Computed values

hybrid DFT (HSE06) gives BaRhF6 [R-3, rhombohedral] a largest magnitude of the magnetisation integrated over one Rh-centred atomic sphere of 0.62 μB.
hybrid DFT (HSE06) gives Co3TiO8 [P63mc] a largest magnitude of the magnetisation integrated over one Co-centred atomic sphere of 1.00 μB and a largest magnitude of the magnetisation integrated over one O-centred atomic sphere of 0.14 μB.
hybrid DFT (HSE06) predicts that Na5Np3O12 [P-62m, hexagonal] has a largest magnitude of the magnetisation integrated over one Np-centred atomic sphere of 0.89 μB.
hybrid DFT (HSE06) gives Ti2CuBi3 [P-4m2, tetragonal] a largest magnitude of the magnetisation integrated over one Ti-centred atomic sphere of 0.57 μB.
hybrid DFT (HSE06) gives Li2NiSnO4 [I-4m2] a largest magnitude of the magnetisation integrated over one Ni-centred atomic sphere of 1.69 μB.
hybrid DFT (HSE06) predicts that Ag3InBr2F6 [C2/m, monoclinic] has a largest magnitude of the magnetisation integrated over one Ag-centred atomic sphere of 0.36 μB and a largest magnitude of the magnetisation integrated over one Br-centred atomic sphere of 0.23 μB.
hybrid DFT (HSE06) predicts that Fr2RhO3 [Cmcm, orthorhombic] has a largest magnitude of the magnetisation integrated over one Rh-centred atomic sphere of 0.44 μB and a largest magnitude of the magnetisation integrated over one O-centred atomic sphere of 0.20 μB.
hybrid DFT (HSE06) gives KAgYBr6 [C2, monoclinic] a largest magnitude of the magnetisation integrated over one Ag-centred atomic sphere of 0.33 μB and a largest magnitude of the magnetisation integrated over one Br-centred atomic sphere of 0.13 μB.
hybrid DFT (HSE06) predicts that NaMnF4 [P2_1/c, monoclinic] has a largest magnitude of the magnetisation integrated over one Mn-centred atomic sphere of 3.28 μB. Experimentally, it has an ordered moment of 3.5 μB (for Mn, 4 K, neutron powder diffraction).
hybrid DFT (HSE06) gives CaPbCoF6 [P-31c, trigonal] a largest magnitude of the magnetisation integrated over one Co-centred atomic sphere of 2.66 μB.
hybrid DFT (HSE06) predicts that VOF [Ama2] has a largest magnitude of the magnetisation integrated over one V-centred atomic sphere of 1.52 μB.
hybrid DFT (HSE06) predicts that La2FeO5 [Pnma] has a largest magnitude of the magnetisation integrated over one Fe-centred atomic sphere of 3.20 μB and a largest magnitude of the magnetisation integrated over one O-centred atomic sphere of 0.22 μB.
hybrid DFT (HSE06) predicts that Rb2AgZnF6 [I4/mmm, tetragonal] has a largest magnitude of the magnetisation integrated over one Ag-centred atomic sphere of 0.61 μB.
hybrid DFT (HSE06) gives Cs2IrCl2F4 [I4/mmm, tetragonal] a largest magnitude of the magnetisation integrated over one Ir-centred atomic sphere of 0.55 μB.